DFT results

crystal	space group	case	functional	remark	result	measured
gamma-GaSe	-	I_{Se}, position 3a, x/a = 0, y/b = 0, z/c = 0.29	r2SCAN+rVV10 with HSE06 band edges	-	(+/0) CTL above the VBM 1.27 eV; (+/0) CTL below the CBM 0.57 eV; (0/-) CTL above the VBM 1.29 eV; (0/-) CTL below the CBM 0.56 eV	-
SnCu2Th2	No. 127	(301) surface	r2SCAN	-	E_surf 1.26 J/m2	-
lithium(110) [Im-3m]/Y3Ge5(010) [Fdd2] interface, coincidence cell 2	-	-	r2SCAN+rVV10	-	ideal work of separation 1.53 J/m2; shortest distance across the interface 2.50 Å; ΔΦ (Li relative to Y3Ge5) -0.556 eV	-
Al2BaSb2O7	No. 155	hole-type charge carriers	r2SCAN + spin-orbit coupling	-	peak τ-scaled power factor σS²/τ at 300 K 6.7 ×10¹⁰ W/(m K² s); peak τ-scaled power factor σS²/τ at 600 K 15 ×10¹⁰ W/(m K² s); peak τ-scaled power factor σS²/τ at 900 K 20 ×10¹⁰ W/(m K² s)	-
SrPdCu2Ga	Imm2	-	r2SCAN	-	lightness in the CIE L*a*b* color space 83; CIE 1976 a* coordinate 2; color parameter b* 7; CIELAB chroma C* 7	-
ordered Ta0.5Nb0.5Co2	No. 216	-	r2SCAN + spin-orbit coupling	-	orbital moment per Ta atom (M ∥ a) -0.030 Bohr magnetons; orbital moment per Co atom (M ∥ a) 0.087 Bohr magnetons	-
monoclinic MgBa2Si2O7	-	P_{Si}, defect formation energy minimized over growth conditions	r2SCAN with HSE06 band edges	-	formation energy in the +1 charge state with the Fermi level at the valence band maximum -3.17 eV; formation energy in the -1 charge state with the Fermi level at the valence band maximum 7.55 eV	-
HgCl2	No. 62	-	r2SCAN+rVV10	-	mean atomic volume 26.4 Å³ per atom	volume 27.37 Å³/atom (diffraction)
InCaICl2	No. 36	-	r2SCAN	-	one-third of the trace of the high-frequency dielectric tensor 3.882; static refractive index n(0) averaged over directions 1.970	-
MoSi2-type Al2Os	-	-	MACE-MPA-0 (a learned potential that was trained on PBE), at its own relaxed structure and not DFT's	-	formation energy -0.56 eV atom⁻¹	-
Cd2Rb2Se2S	No. 12	-	r2SCAN+rVV10	-	effective hole mass parallel to b 0.48 mₑ; m* of holes at 19° from the normal to (001) 3.0 mₑ	-
C16H16N2O4Se	No. 15	-	r2SCAN+rVV10 shifted to the HSE06 gap	-	refractive index (589 nm, 46° from c) 1.57; refractive index n along [010] at λ = 589 nm 1.90; 589 nm refractive index along an indicatrix axis inclined at 43° to a 2.27	-
AlGa2In3P6	No. 21	using the In3Ga2AlAs6 cell parameters	GW (G₀W₀@r2SCAN)	-	calculated min. direct gap 1.287 eV	-
delafossite InAgO2	No. 166	Zn_{In}, on 1 of 7 sublattice sites	PBEsol	doubtful: the moment doesn't fit the electron count, so bands are partly filled on this k-mesh	net spin magnetic moment per cell 0.791 Bohr magnetons; highest spin magnetic moment among all atomic sites 0.058 Bohr magnetons	-
YTeBr	Pmmn	+2% biaxial strain in the (001) plane, other dimensions held	LDA	-	softest optical mode frequency at q = 0 (negative if unstable) 48.97 1/cm	-
beta-Al2TiO5	Cmcm	at 300 K	r2SCAN	-	frequency ω at which the normalized cumulative κL reaches 50% 87 1/cm; frequency ω at which the normalized cumulative κL reaches 90% 331 1/cm	-
IrSe2	No. 12	-	r2SCAN	-	R at λ = 450 nm 49 %; R at λ = 550 nm 46 %; R at λ = 633 nm 42 %; R at λ = 650 nm 42 %	-
MoY6O12	No. 148	hole-type charge carriers	HSE06 + spin-orbit coupling	-	thermoelectric power at 600 K and a carrier density of 1e+18 cm⁻³ 824 μV K⁻¹; thermoelectric power at 600 K and a carrier density of 1e+19 cm⁻³ 626 μV K⁻¹; thermoelectric power at 600 K and a carrier density of 1e+20 cm⁻³ 427 μV K⁻¹; thermoelectric power at 600 K and a carrier density of 1e+21 cm⁻³ 229 μV K⁻¹	-
Zn2MgO3	No. 44	-	LDA	-	calculated VBM–CBM gap 1.45 eV	Zn2MgO3 (alloy, P63mc): band gap 3.99 eV (film, optical transmission)
Sc4B3C4	Cmmm	-	r2SCAN	-	R at λ = 450 nm 30 %; R at λ = 550 nm 32 %; R at λ = 633 nm 33 %; R at λ = 650 nm 33 %	-
Pt4Ni3B2	No. 12	-	r2SCAN	-	mean atomic volume 11.9 Å³ per atom	-
Eu2SrNa3Sb2As	No. 38	-	r2SCAN+rVV10	-	Vzz at the As nucleus -2.20 ×10²¹ V/m²; As quadrupolar asymmetry parameter ηQ 0.85; absolute value of the nuclear quadrupole coupling constant of arsenic 16.6 MHz; frequency of the uppermost As NQR line 9.24 MHz	-
bulk 2H-MoS2	-	Cl diffusing interstitially, q = -1	r2SCAN	r2SCAN's barrier changed by -0.26 eV from the smaller supercell to the larger, so it may not be converged in the cell's size; this method missed its lab check	migration energy within the (0 0 1) plane 1.15 eV	-
AgRbO2	No. 47	using the KAgO2 cell parameters	HSE06	-	softest optical mode frequency at q = 0 (negative if unstable) 85.44 1/cm	-
Sr2MgCrO6	I4/m	-	PET-MAD-S 1.6 (machine-learned potential)	doubtful	softest optical mode frequency at q = 0 (negative if unstable) 87.75 1/cm	-
ordered Hg0.5Zn0.5Se	No. 160	-	r2SCAN	-	mean atomic volume 26.0 Å³ per atom	-
Sr2CePtO6	P21/c	-	r2SCAN shifted to the HSE06 gap	-	zero-frequency electronic refractive index 2.22; clamped-ion dielectric permittivity ε(∞) 4.91; refractive index n (λ = 589 nm) 2.31; zero-frequency electronic birefringence Δn(0) 0.009; birefringence (λ = 589 nm) 0.011; Vd 17	-
Ti2HfC3	No. 164	-	r2SCAN	-	shear modulus G 188 GPa; Young's modulus E 453 GPa	-
RbSiH3	P21/m	-	N12	-	formation energy -0.04 eV atom⁻¹	-
NaScMo2O8	P-3m1	-	r2SCAN	-	E_above_hull 10 meV/atom; cohesive energy 5.79 eV atom⁻¹; theoretical density 3.46 g/cm^3	-
BiHo2Li3Se6	No. 12	-	r2SCAN	4f levels left out	E_above_hull 5 meV/atom; theoretical density 6.12 g/cm^3; ΔEf with SOC -1.551 eV atom⁻¹	-
Fe4TbSi2	No. 58	-	r2SCAN	-	shear modulus G 76 GPa; Young's modulus E 191 GPa	-